DFT results

Sc3Ni4Al2Si2 (Immm)
functional: PBE
density ρ: 4.82 g/cm³
energy above the convex hull of competing phases: 82 meV/atom
cohesive energy (E_coh): 5.01 eV per atom
density of states at the Fermi level: 0.58 per eV per atom

tetragonal TmScPt (I4/mmm, #139)
functional: r2SCAN
remark: 4f moments left out; the magnetic order is undecided
magnetic moment: 0.17 μ_B/atom

monoclinic LiNiO2 (C2/m, #12)
functional: a learned potential, quasi-harmonic to first order, on a structure that the potential relaxed and DFT didn't
direction-averaged linear CTE at 300 K (MLIP): 14.2 ×10⁻⁶ K⁻¹
linear thermal expansivity α averaged over 300–1000 K with a machine-learned force field: 16.8 ×10⁻⁶ K⁻¹
mean Grüneisen constant at 300 K using a machine-learned force field: 1.47
constant-volume temperature derivative of pressure at 300 K from a machine-learned force field: 5.48 MPa/K

orthorhombic Li2BeGeO4 (Pmn2_1, #31)
functional: r2SCAN
density ρ: 3.59 g/cm³
energy above the convex hull of competing phases: 24 meV/atom
cohesive energy (E_coh): 5.12 eV per atom

cubic BaSrCr2O6 (Fm-3m, #225), tantalum-on-chromium substitution (Ta_Cr), 1 of 8 replaced
functional: PBEsol
remark: doubtful
density of states N(E) averaged over approximately EF ± 0.4 eV: 0.471 states/eV per atom
spin polarization near the Fermi level: 15.57 %

Ag3Au3Sn2 (Pm)
functional: MACE-MPA-0 (machine-learned potential)
B0: 75 GPa

NaYCl4 (P-1)
functional: r2SCAN, of the electrons alone, at long wavelengths
birefringence: 0.059
refractive index: 1.733

Pd2Cd2In (P4/mbm)
functional: PET-OMAD, quasi-harmonic to first order (on a structure that the potential relaxed and DFT didn't)
direction-averaged linear CTE at 300 K (MLIP): 19.3 ×10⁻⁶ K⁻¹
lattice thermal expansion coefficient (1/a)(da/dT) at 300 K with an ML potential: -4.0 ×10⁻⁶ K⁻¹
linear thermal expansion coefficient along the b axis at 300 K from a machine-learned potential: -4.0 ×10⁻⁶ K⁻¹
axial thermal expansivity (1/c)(dc/dT) at 300 K from an ML potential: 66.0 ×10⁻⁶ K⁻¹

orthorhombic YAgSe2 (P2_12_12_1, #19)
functional: r2SCAN+rVV10
B0: 59 GPa

rhombohedral AlNbC2 (R-3m, #166)
functional: r2SCAN
resistivity–mean free path product in the basal plane: 17.04 10⁻¹⁶ Ω m²
ρλ along the c-axis: 19.56 10⁻¹⁶ Ω m²

rhombohedral TlBiSeTe (R3m, #160)
functional: PET-OMAD-S (machine-learned potential)
remark: without LO-TO splitting
top zone-centre optical mode: 126 cm^-1

hexagonal La2O3
functional: r2SCAN
density ρ: 6.58 g/cm³
energy above the convex hull of competing phases: -448 meV/atom
cohesive energy (E_coh): 6.96 eV per atom
experiment: density = 6.51 g/cm³ (approximate), cohesive energy = 7.052 eV per atom (heats of formation)

fluorite-type PtSn2 (Fm-3m), +1.5% uniaxial strain along [111]
functional: MACE-MPA-0 (machine-learned potential)
strain energy Es: 0.879 meV/atom
uniaxial normal stress (compression negative): 0.834 GPa

hexagonal BN (P-6m2, #187)
functional: GFN1-xTB (tight binding)
Voigt–Reuss–Hill shear modulus: 78.56 GPa
Young's modulus E in the Hill approximation: 195.0 GPa
ΔE (vs. R3m phase): 0.02 meV/atom
experiment: BN (cubic, F-43m): shear modulus = 405 GPa (polycrystal, 298 K, binderless sintered, grain size 2-12 um); BN (hexagonal, P63/mmc): Young's modulus = 85.22 GPa (ceramic, 297 K, hot-pressed, 97% BN, parallel to molding pressure)

epsilon-HfH2 (I4/mmm, #139), (001)-plane biaxial strain: -1.6%
functional: r2SCAN
mean atomic volume: 8.5 Å³ per atom
experiment: unstrained HfH2 (I4/mmm): volume = 8.79 Å³/atom (diffraction)

tetragonal K2PdBr5 (P4/mmm, #123)
functional: r2SCAN+rVV10
mean atomic volume: 32.7 Å³ per atom

tetragonal RuS2 (P4_2/mnm, #136)
functional: r2SCAN+D3(BJ)
calculated energy band gap: 0.00 eV
experiment: RuS2 (Pa-3): band gap = 1.3 eV (single crystal, optical)

orthorhombic ScPb2TaO6 (Amm2, #38)
functional: SevenNet-l3i5 (machine-learned potential)
mean atomic volume: 14.2 Å³ per atom

BaHfS3 (Pnma)
functional: an independent-particle absorption spectrum (r2SCAN, shifted to HSE06's gap)
ε∞ (IPA): 6.35
IPA birefringence Δn(0) in the static limit: 0.131
static refractive index in the independent-particle approximation: 2.52
difference in optical absorption threshold between polarizations: 0.46 eV
calculated offset of the absorption edge above Eg: 0.84 eV

β-HgS
functional: LDA
remark: without LO-TO splitting
top zone-centre optical mode: 179 cm^-1
experiment: HgS (F-43m): highest zone-centre phonon = 177 cm⁻¹ (film, optical spectra)

orthorhombic Na2Ba4O (C222, #21)
functional: r2SCAN+rVV10
mean atomic volume: 49.7 Å³ per atom

SrSnF4 (P4/nmm)
functional: r2SCAN+rVV10
magnetic moment: 0.00 μ_B/atom

cubic TiMoCu (F-43m, #216)
functional: MACE-MPA-0 (machine-learned potential)
frequency of the lowest Γ-point optical mode (negative values denote imaginary frequencies): 140.7 cm^-1

CaTaN2 (R-3m)
functional: r2SCAN
Allen-Dynes logarithmic average frequency ωln calculated with the r2SCAN functional: 17.8 meV
λL (clean limit, r2SCAN): 55 nm
ξ_clean (r²SCAN): 22 nm
relative width of the superconducting gap distribution on the Fermi surface (r2SCAN functional): 25 %
r2SCAN-calculated λ × mean-squared phonon energy: 1308 meV²